Formula & Space group & Case & Theory & Remark & Result & observed \\
\hline
MgHgZnS$_{3}$ & P3m1, no. 156 & Bi on the Hg site ($\mathrm{Bi_{Hg}}$) (site 2 of 2), 1 out of 8 & mBEEF & doubtful: the moment doesn't fit the electron count, so bands are partly filled on this k-mesh & total spin moment m$_{s}$ of the cell 0.777 μB; maximum atom-resolved spin moment 0.078 μB & - \\
Sr$_{2}$PtCu & P6$_{3}$/mmc, no. 194 & - & r2SCAN meta-GGA & - & electronic density of states near the Fermi level (within about 0.2 eV) 0.666 states/eV per atom & - \\
Y$_{4}$Mg$_{3}$In & R$\bar{3}$m, no. 166 & - & r2SCAN meta-GGA & - & shortest Y–Mg distance 3.23 Å; shortest Y–In distance 3.26 Å & - \\
GaAs & - & pair made of B on the Ga site and Te on the As site ($\mathrm{B_{Ga}}$–$\mathrm{Te_{As}}$) & HSE06 hybrid DFT & - & total magnetisation (charge state +1) 0 μB & - \\
MnBr2 & P-3m1 & - & DFT (PBE) & - & unit-cell parameter a 3.876 Å; lattice parameter c 7.239 Å & a = 3.868 Å (CdI2 type) \\
CuZnSnO$_{4}$ & Imma, no. 74 & 300 K & r2SCAN meta-GGA & - & lattice thermal conductivity 19 W m⁻¹ K⁻¹; lattice thermal conductivity κ$_{l}$ in the absence of isotopic disorder 19 W m⁻¹ K⁻¹; lattice contribution to the thermal conductivity with 100 nm grains 8.8 W m⁻¹ K⁻¹; thermal diffusivity α (lattice only) 6.7 mm²/s; volumetric heat capacity at constant volume 2.80 MJ/(m³ K); heat-capacity-weighted anharmonic phonon linewidth as a percentage of frequency 1.3 & - \\
AuGaS$_{2}$ & Cc, no. 9 & 300 K & r2SCAN meta-GGA & - & median v$_{g}$ (heat carriers, highest-κ direction) 1.5 km/s; median phonon scattering time for heat-carrying modes in the direction of best heat conduction 39 ps & - \\
Mg$_{2}$Ga$_{2}$SeS$_{4}$ & P$\bar{3}$m1, no. 164 & N on the Se site ($\mathrm{N_{Se}}$) & HSE06 hybrid DFT & further charges may be stable & (0/−) CTL above the VBM 0.16 eV; (0/−) CTL below the CBM 1.18 eV & - \\
Y$_{3}$BiO$_{3}$ & C2/m, no. 12 & Cr on the Y site ($\mathrm{Cr_{Y}}$), 4i Wyckoff site with reduced coordinates (0.13, 0, 0.9) & HSE06 hybrid DFT & further charges may be stable & (−/2−) CTL above the VBM 0.21 eV; (−/2−) CTL below the CBM 0.50 eV & - \\
P$\bar{4}$m2 AlGaAs$_{2}$(001) [zincblende (100)] covered by Fd$\bar{3}$m PrMg$_{2}$(100) & - & - & r2SCAN+rVV10 with HSE06 band edges & this method failed a lab check: a barrier's change between two metals on one substrate; 4f levels left out & n-type Schottky barrier height 0.83 eV; p-type Schottky barrier height 0.92 eV & - \\
Cd6S5Se & R3m & at 2 GPa & DFT (PBEsol) & - & mean atomic volume 24.6 Å^3/atom & - \\
ScZr$_{4}$Cu & P4/mmm, no. 123 & (110) surface, film thickness 4.5 Å & HSE06 hybrid DFT & - & calculated energy band gap 0.00 eV & - \\
RhTeCl & C2/m, no. 12 & under +3.6% shear between [001] and [010] & SevenNet-l3i5+D3(BJ) (machine-learned potential) & - & energy difference ΔE with respect to the unstrained lattice 2.699 meV per atom; shear stress component 1.065 GPa & - \\
NiPd6Pt2 & C2/m & - & r2SCAN+SOC & - & m$_{orb}$(Ni) for M ∥ b 0.059 μB & - \\
Ca$_{3}$Al$_{2}$O$_{6}$ & P1, no. 1 & - & r2SCAN meta-GGA & - & mean atomic volume 15.0 Å^3/atom & Ca3Al2O6 (Pm-3m): volume 13.43 Å³/atom (diffraction) \\
film of F$\bar{4}$3m ZnS(100) on I4/mmm Tb$_{2}$O$_{2}$Te(102), lattice match 2 & - & - & r2SCAN+rVV10 & - & interface separation energy 1.01 J m⁻²; d$_{min}$ (film–substrate) 1.97 Å; interfacial dipole 1.18 eV & - \\
zircon ScVO$_{4}$ & - & O self-interstitial ($\mathrm{O_{i}}$), growth conditions most conducive to defect formation & r2SCAN with HSE06 band edges & - & ΔH$_{f}$ (E$_{F}$ = E$_{VBM}$ + E$_{g}$/2) 2.69 eV & - \\
SnWMoS$_{6}$ & Cm, no. 8 & free-standing 2D crystal, 2 ML & rVV10 & doubtful & surface electron affinity (EA) 5.42 eV & - \\
diamond(111)–TaC interface & - & - & r2SCAN meta-GGA & - & interfacial energy γ 3.83 J m⁻² & - \\
NZP-type SrZr$_{4}$(PO$_{4}$)$_{6}$ & - & n-type conduction & r2SCAN+SOC & The electrons are so heavy that they may hop rather than move in bands, which the calculation assumes & Seebeck coefficient S at T = 600 K and doping concentration 1e+18 cm⁻³ -772 uV/K; Seebeck coefficient S at T = 600 K and doping concentration 1e+19 cm⁻³ -573 uV/K; Seebeck coefficient S at T = 600 K and doping concentration 1e+20 cm⁻³ -374 uV/K; Seebeck coefficient S at T = 600 K and doping concentration 1e+21 cm⁻³ -174 uV/K & - \\
Ag$_{3}$GeF$_{7}$ & Cm, no. 8 & - & r2SCAN meta-GGA & - & m*$_{DOS}$ (electrons) 0.59 mₑ; effective density of states for electrons at room temperature 1.1e+19 cm⁻³; gap to the next-higher conduction band 4.02 eV; effective mass of holes 5.0 mₑ; density of states effective mass of holes 6.2 mₑ; N$_{v}$ at room temperature 3.9e+20 cm⁻³ & - \\
YScSe$_{2}$ & R$\bar{3}$m, no. 166 & - & r2SCAN meta-GGA & - & formation energy -1.90 eV per atom & - \\
SiP & R$\bar{3}$m, no. 166 & - & r2SCAN+SOC & The undoped crystal's own electrons and holes change the coefficient by 10 μV/K or more up to 10¹⁸ per cm³ at 600 K and up to 10¹⁹ at 900 K, and the second set's often at heavier doping and lower temperature too. Those values hang on the gap, and on giving electrons and holes the same relaxation time. r2SCAN usually makes a gap too narrow. HSE06 gives these bands a gap of 1.09 eV & thermoelectric power of the undoped crystal at 600 K -80 uV/K; thermoelectric power of the undoped crystal at 900 K -90 uV/K & - \\
FeTlNa$_{2}$O$_{4}$ & P2/m & - & HSE06 hybrid DFT & - & calculated lowest direct bandgap 2.68 eV; calculated band gap in the presence of spin-orbit coupling 2.65 eV & - \\
AlGaN$_{2}$(0001)–TiPdGe interface & - & - & r2SCAN meta-GGA & - & interfacial energy γ -0.51 J m⁻² & - \\
CaBe$_{2}$P$_{2}$ & P$\bar{3}$m1, no. 164 & - & ensemble Monte Carlo (on r2SCAN's valleys corrected by HSE06) & still rising where the simulation ends & peak electron drift velocity at 600 K 0.844 10⁷ cm/s & - \\
Ruddlesden-Popper Ba2SnO4 & I4/mmm & Mn on Sn's site & the study of a defect (r2SCAN, against HSE06's band edges) & - & defect formation energy for a midgap Fermi level, minimized over the allowed atomic chemical potentials 0.21 eV & - \\
GaAl4BP6 & Cm & - & DFT-LDA & - & electron effective mass m* 0.36 mₑ & - \\
ordered MoS$_{0.5}$Se$_{0.5}$Te & Cm, no. 8 & free-standing 2D crystal, 4 ML & r2SCAN+D3(BJ) & doubtful & surface electron affinity (EA) 4.47 eV & - \\
Mn$_{2}$Co$_{2}$NiIrGa$_{2}$ & P$\bar{4}$m2, no. 115 & - & r2SCAN meta-GGA & - & manganese site moment 3.35 μB; nickel site moment 0.54 μB; iridium site moment 0.05 μB; gallium site moment -0.06 μB & - \\
CaCu4P2 & P42/mnm & - & r2SCAN+SOC & The undoped crystal's own electrons and holes change the coefficient by 10 μV/K or more up to 10²¹ per cm³ at 300 K, up to 10²¹ at 600 K and up to 10²¹ at 900 K, and the second set's often at heavier doping and lower temperature too. Those values, of which some even have their sign reversed, hang on the overlap, and on giving electrons and holes the same relaxation time. r2SCAN can close a real gap & intrinsic Seebeck coefficient along the a axis at room temperature -16 uV/K; intrinsic Seebeck coefficient along the a axis at 600 K -31 uV/K; intrinsic Seebeck coefficient along the a axis at 900 K -46 uV/K; thermoelectric power of the undoped crystal parallel to the c axis at room temperature 5 uV/K; thermoelectric power of the undoped crystal parallel to the c axis at 600 K 8 uV/K; thermoelectric power of the undoped crystal parallel to the c axis at 900 K 10 uV/K & - \\
Ti$_{2}$Rh$_{3}$Sn$_{2}$ & R3m, no. 160 & - & r2SCAN meta-GGA & - & net spin moment 0.14 μB per atom & - \\